Calculated properties

[AM05] spinel Cr2HgSe4: atomic volume = 22.0 Å3/atom
[r2SCAN] Ru2PtGa3 in Cmmm: atomic volume = 13.8 Å3/atom
[r2SCAN] PdFeHf2Sb2 in I-42d: atomic volume = 19.7 Å3/atom
[r2SCAN] Ni2Co7Hf3 in R-3m: atomic volume = 13.1 Å3/atom
[r2SCAN] PtPdV2 in Cmmm: atomic volume = 14.2 Å3/atom
[HSE06] Ge5C3 in R3m: atomic volume = 15.4 Å3/atom
[r2SCAN+rVV10] Y3TeSe2 in P-3m1: atomic volume = 25.3 Å3/atom
[PBEsol] AlCd2LiSe4 in I-4, P = 2 GPa: atomic volume = 24.2 Å3/atom
[PET-OMat-S (machine-learned potential)] Zn5HgS2Te4 in P3m1: atomic volume = 27.4 Å3/atom
[EAM (force field)] Co5Pd2Ni5 in C2/m, -1% biaxial strain in the (010) plane: atomic volume = 11.7 Å3/atom
[r2SCAN+rVV10] NiTe in P4/nmm: atomic volume = 20.8 Å3/atom [expt.: NiTe (P63/mmc): volume = 18.15 Å³/atom (diffraction)]
[r2SCAN] Sc2MgGaC in P4/mmm: atomic volume = 17.3 Å3/atom
[SevenNet-l3i5 (machine-learned potential)] V5Al in Cmmm: atomic volume = 13.7 Å3/atom
[r2SCANh] CuHg(SeO3)2 in P21/c: atomic volume = 14.7 Å3/atom [expt.: volume = 14.51 Å³/atom (293 K, diffraction)]
[r2SCAN] GaZn2CuS4 in I-42m: atomic volume = 19.1 Å3/atom [expt.: volume = 19.03 Å³/atom (299 K, diffraction)]
[r2SCAN] ScAu2 in I4/mmm: atomic volume = 18.3 Å3/atom
[r2SCAN] VAgF6 in R-3m: atomic volume = 12.5 Å3/atom
[rSCAN] SnCd3S4 in P4/mmm: atomic volume = 21.3 Å3/atom
[r2SCAN] MnCrSb2 in P-3m1: atomic volume = 21.7 Å3/atom
[r2SCAN] GaAlCoIr2FeMn2 in Pmm2, superlattice, 1/1 stacking: atomic volume = 13.2 Å3/atom
[r2SCAN+rVV10] In2Pt2Sc in Pmmn: atomic volume = 19.9 Å3/atom
[r2SCAN+rVV10] Ba11Sb10 in Immm: atomic volume = 39.2 Å3/atom [expt.: volume = 38.60 Å³/atom (diffraction)]
[r2SCAN+U+rVV10] CoSb2S2O4F12 in P-1: atomic volume = 14.6 Å3/atom [expt.: volume = 15.64 Å³/atom (diffraction)]
[HSE12s] EuC2 in I4/mmm: atomic volume = 18.7 Å3/atom [expt.: EuC2 (C2/c): volume = 18.70 Å³/atom (298 K, diffraction)]
[r2SCAN] AuRb2PO4 in Cc: atomic volume = 20.6 Å3/atom
[LDA] Al2AuTi3 in P4/mmm: atomic volume = 15.5 Å3/atom
[vdW-DF3-opt2] Ti4CN3 in R-3m: atomic volume = 9.6 Å3/atom
[r2SCAN] Cu6SrSi2 in P4/mmm: atomic volume = 14.7 Å3/atom
[r2SCAN+rVV10] Rb2Li2PaS4 in C2/m: atomic volume = 24.6 Å3/atom
[PET-OMAD-S (machine-learned potential)] SnKSb in P3m1: atomic volume = 35.4 Å3/atom [expt.: SnKSb (P63mc): volume = 35.89 Å³/atom (diffraction)]
[HISS] Sn3Ca2Sr2GeN4 in Pm: atomic volume = 18.9 Å3/atom
[r2SCAN] PuFr2O4 in I4/mmm: atomic volume = 21.5 Å3/atom